Calculated properties

| formula | space group | case | functional | remark | result | experimental value |
|---|---|---|---|---|---|---|
| Zr2CoCu | Fm-3m, no. 225 | - | r²SCAN | - | interband ε2 at 0.5 eV 28; interband ε2 at 0.75 eV 48; interband ε2 at 1 eV 36; interband ε2 at 1.25 eV 25; interband ε2 at 1.5 eV 18; interband ε2 at 2 eV 14 | - |
| Au4In2Sn | R-3m, no. 166 | - | r²SCAN | - | theoretical band gap 0.00 eV | - |
| SrBi2O6 | P6_3/mcm, no. 193 | - | r²SCAN | - | first-neighbor distance r(Bi–O) 2.11 angstrom; first-neighbor distance r(Sr–O) 2.58 angstrom | - |
| In5Te3 | Cmcm | - | r2SCAN+rVV10 | - | ⟨q_Bader⟩(In) 0.45 e; ⟨q_Bader⟩(Te) -0.75 e | - |
| BaAg2SnTeSe3 | P1, no. 1 | - | r2SCAN+rVV10 | - | heat of formation -0.80 eV atom⁻¹ | - |
| MgZrAuZn | F-43m, no. 216 | - | r²SCAN | - | density of states at the Fermi energy 0.39 per eV per atom | - |
| Ba2ZnO3 | C2/c | - | r2SCAN + SOC | - | r2SCAN band gap with spin-orbit coupling 3.52 eV | - |
| CuCoGeS4 | Imma, no. 74 | - | r²SCAN | - | theoretical min. direct gap 0.50 eV | - |
| Y2AgP2O | C2/m, no. 12 | holes | r2SCAN + SOC | The undoped crystal's own electrons and holes change the coefficient by 10 μV/K or more up to 10¹⁹ per cm³ at 300 K, up to 10²⁰ at 600 K and up to 10²⁰ at 900 K, and the second set's often at heavier doping and lower temperature too. Those values, of which some even have their sign reversed, hang on the gap, and on giving electrons and holes the same relaxation time. r2SCAN usually makes a gap too narrow. HSE06 gives these bands a gap of 0.35 eV | absolute Seebeck coefficient S(T = 300 K) at doping level N = 1e+18 cm⁻³ 69 μV/K; absolute Seebeck coefficient S(T = 300 K) at doping level N = 1e+19 cm⁻³ 273 μV/K; absolute Seebeck coefficient S(T = 300 K) at doping level N = 1e+20 cm⁻³ 129 μV/K; absolute Seebeck coefficient S(T = 300 K) at doping level N = 1e+21 cm⁻³ 30 μV/K | - |
| ScPdIn | P-62m | - | r²SCAN | - | first-neighbor distance r(Pd–In) 2.71 angstrom; first-neighbor distance r(Sc–Pd) 2.91 angstrom | - |
| MgCdTe2 | Pmc21 | Mg vacancy | r2SCAN+rVV10 with HSE06 band edges | further charges may be stable | no-phonon line energy for electron trapping by the defect in charge state -1 1.28 eV; relaxation energy E_rel (electron capture, initial charge -1) 0.35 eV; mean phonon energy ħω for electron capture at q = -1 17 meV; lower-bound estimate of the Huang–Rhys parameter S for electron trapping in charge state -1 21.0; classical electron capture barrier ΔEb (initial charge -1) 0.61 eV; peak emission energy Eem for electron capture at charge -1 (if radiative) 0.92 eV | - |
| HfNbZn2 | P4/mmm, no. 123 | - | r²SCAN | - | theoretical fundamental gap including spin–orbit effects 0.00 eV | - |
| PdVTe4 | Cm, no. 8 | - | r2SCAN+rVV10 | - | ⟨q_Bader⟩(Pd) -0.19 e; ⟨q_Bader⟩(V) 1.14 e; ⟨q_Bader⟩(Te) -0.24 e | - |
| Ta6NiOs | Pm-3, no. 200 | (221) surface, spin-restricted | r²SCAN | - | work function φ 3.94 eV | - |
| Mg2P2Se6 | C2/m, no. 12 | - | r2SCAN+rVV10 | - | elastic stiffness constant C46 -1.3 GPa | - |
| AgBiSe3 | Cmcm | - | r2SCAN+rVV10 | - | abs. cross section per particle volume (small sphere in water, 400–700 nm) 11 μm²/μm³; abs. cross section per particle volume (small sphere in water, 700–1350 nm) 4.8 μm²/μm³ | - |
| Ga(SO4)F | C2/c, no. 15 | holes | HSE06 + SOC | - | absolute Seebeck coefficient S(T = 900 K) at doping level N = 1e+18 cm⁻³ 795 μV/K; absolute Seebeck coefficient S(T = 900 K) at doping level N = 1e+19 cm⁻³ 597 μV/K; absolute Seebeck coefficient S(T = 900 K) at doping level N = 1e+20 cm⁻³ 400 μV/K; absolute Seebeck coefficient S(T = 900 K) at doping level N = 1e+21 cm⁻³ 212 μV/K | - |
| C20H8F10O4 | P-1, no. 2 | - | r2SCAN + SOC | - | r2SCAN band gap with spin-orbit coupling 2.51 eV | - |
| Ta3Mn2Ag | P4/mmm, no. 123 | - | PET-OMat-S (machine-learned potential) | - | mean atomic volume 15.6 A^3/atom | - |
| KAgMgS2 | P2/c, no. 13 | - | GGA-PBEsol | - | heat of formation -0.98 eV atom⁻¹ | - |
| Np | Pnma | - | r²SCAN | metallic, and in good metals electrons carry most of the heat | Wiedemann–Franz electronic thermal conductivity at 300 K 9.0 W/mK; bulk/shear modulus ratio 1.45; longitudinal wave velocity 3.73 km/s; vt 2.24 km/s; average sound velocity 2.48 km/s; ΘD 280 K; minimum lattice thermal conductivity 0.66 W/mK | longitudinal speed of sound = 3.34 km/s (polycrystal, 298 K, Ultrasonic pulse overlap), transverse speed of sound = 2 km/s (polycrystal, 298 K, Ultrasonic pulse overlap), Debye temperature = 188 K (α) |
| Bi2OS2 | Cmc2_1, no. 36 | - | r²SCAN | - | bulk modulus 47 GPa | - |
| α-plumbous oxide | - | thallium replacing lead | DD-RSH-CAM | further charges may be stable | spectral width of the emission at T = 300 K (e⁻ capture, initial q = 0) 0.48 eV | - |
| Ru5Al4Sn | P4/mmm, no. 123 | - | r²SCAN | - | free-carrier plasma energy without interband screening 6.81 eV; smallest eigenvalue of the unscreened plasma frequency tensor 6.29 eV; position of the lowest plasmon resonance 22.39 eV; solar absorptance of an opaque sample 38 %; VLT (10 nm film) 45 %; width of the hyperbolic frequency range 0.00 eV | - |